Calculated properties

Compound	Symmetry	System	Theory	Remark	Volume [Å³ per atom]	experimental value
Co4GeNb9	I4/mcm	-	DFT (r2SCAN)	-	16	-
BaCu2	Cmmm	-	SOGGA	-	23	-
GaNbO4 (gallium niobate)	F-43m	-	DFT-PBEsol	-	25	GaNbO4 (C2): volume 12.59 Å³/atom (diffraction)
AlY2Zn	Immm	-	DFT (r2SCAN)	-	23	-
Ge2OSb2	Cmc21	-	r2SCAN+D3(BJ)	-	25	-
Ge10Li8Pr7	Cmmm	-	DFT (r2SCAN)	-	21	volume 20.47 Å³/atom (200 K, diffraction)
CaNaSb	Pnma	-	DFT (r2SCAN)	-	32	-
Ba3IrO6	C2/m	-	hybrid DFT (HSE06)	not the ground state	17	-
C4MoTi3	I4/mmm	-	DFT (r2SCAN)	-	10	-
KBiO3 (potassium bismuthate)	Pnma	-	BEEF-vdW	-	17	-
As2Cd2Ge2P2PbSn	P1	+1.6% biaxial strain in the (100) plane	DFT (r2SCAN)	-	25	-
In3RhSc3Sn2	P-62m	-	DFT (r2SCAN)	-	22	-
Pb3MgO	Pm-3m	-	r2SCAN+rVV10	-	25	-
Cs2CoMnS4	Fddd	-	r2SCAN+rVV10	-	28	-
YTaO4 (yttrium tantalate)	Cmc21	-	SevenNet-l3i5 (machine-learned potential)	-	14	YTaO4 (P2/c): volume 12.22 Å³/atom (diffraction)
N2TeZr2	P63/mmc	+2% biaxial strain in the (0001) plane	r2SCAN+rVV10	-	17	-
L12 Pd3Ti	Pm-3m	-3% uniaxial strain along [111]	hybrid DFT (HSE06)	-	14	unstrained Pd3Ti (Pm-3m): volume 13.94 Å³/atom (diffraction)
SrPH	R3m	-	PBEsol+D3	-	20	-
Ca4HfO6	R-3c	-	DFT (r2SCAN)	-	14	-
Au3Ca5	P63/mcm	-	DFT (r2SCAN)	-	28	Au3Ca5 (I4/mcm): volume 27.83 Å³/atom (diffraction)
InAuI2	C2/m	+0.5% uniaxial strain along [100]	MACE-MPA-0 (machine-learned potential)	-	42	-
MoNb2Pt	P4/mmm	-	OFR2	-	16	-
ordered Mg0.5Zn0.5Au	P4/mmm	-	DFT (r2SCAN)	-	17	-
AsSc2Se	P4/mmm	-	DFT (r2SCAN)	-	20	-